Simulation summary

Within PBEsol+DMFT, hexagonal FePdS2 in P-6m2 is found to have a largest persistent d-electron local moment in the paramagnet of 1.125 Bohr magnetons, a largest instantaneous d-shell moment m_inst of 2.034 Bohr magnetons and a mass enhancement m*/m of 2.084. rhombohedral Ta2V3Cr in R-3m was studied in MACE-MPA-0 (machine-learned potential), where its C44 equals 116.7 GPa, its Hill-averaged Poisson ratio equals 0.302, its polycrystalline longitudinal sound velocity equals 6.127 km s⁻¹, its shear sound speed (polycrystalline) equals 3.262 km s⁻¹ and its elastic-constant Debye temperature T_D equals 440.4 K. rhombohedral MgTaO3 in R32 was studied in r²SCAN, where its E_form equals -2.85 eV/atom. monoclinic FeAs4 in C2/m was studied in r²SCAN, where its energy above the convex hull equals 12 meV atom⁻¹, its cohesive energy equals 3.30 eV/atom and its volumetric mass density equals 6.52 g cm⁻³. Within r²SCAN, monoclinic ZnPdGaO4 in C2/m (remark: may be too low, without LO-TO splitting) is found to have a phonon cut-off frequency ν_max of 654 1/cm. monoclinic Li4CrO5 in C2/c was studied in HSE06, where its calculated band gap equals 2.56 eV. Within r²SCAN, Li4AgAl in Immm is found to have an Im ε_inter at ħω = 3 eV of 3.0 and an Im ε_inter at ħω = 5 eV of 3.4. Within r²SCAN, TiCd in P4/nmm is found to have a λ at the reflectance dip of 440 nm and a reflectivity at the bottom of the spectral dip of 52 %. monoclinic SnGeS3 in P2_1/c was studied in GGA-PBEsol, where its V/N equals 23.9 Å3/atom. When SnGeS3 (P21/c) is measured, the volume is 24.47 Å³/atom (diffraction). Within r²SCAN, LiCd2GaSe4 in I-4 is found to have a lowest optical phonon frequency at Γ (imaginary shown as negative) of 51.05 1/cm, a relative permittivity ε_r (electronic contribution, averaged over directions) of 5.888 and a direction-averaged n(0) of 2.427. Within GGA-PBEsol, a (11-20) thin film of TiV2C2 (~7 Å thick, indexed on the ordered crystal's axes) is found to have an electron work function of 3.67 eV. monoclinic Mg2Sn2AsP3(11-1) surface in C2 (MgSnAsP termination above MgSnP2 and, on the other side, MgSnP2 termination above MgSnAsP) was studied in r²SCAN+rVV10, where its mean E_surf equals 0.88 J m⁻², its unoccupied surface-state position below the conduction band edge equals 0.46 eV and its mean direction-averaged surface stress (tensile positive) equals 0.5 N/m. Ag5Co3F12 in P-62m was studied in HSE06, where its largest unsigned sphere-projected magnetic moment among cobalt sites equals 2.85 Bohr magnetons. orthorhombic Ta3Nb2B6 in Cmmm was studied in r²SCAN, where its E_form equals -0.85 eV/atom. Within GGA-PBEsol, triclinic KSeO4 in P-1 is found to have a lowest optical phonon frequency at Γ (imaginary shown as negative) of 48.87 1/cm. orthorhombic Hf4CoRu3 in Pmmm was studied in r²SCAN, where its bulk modulus equals 192 GPa.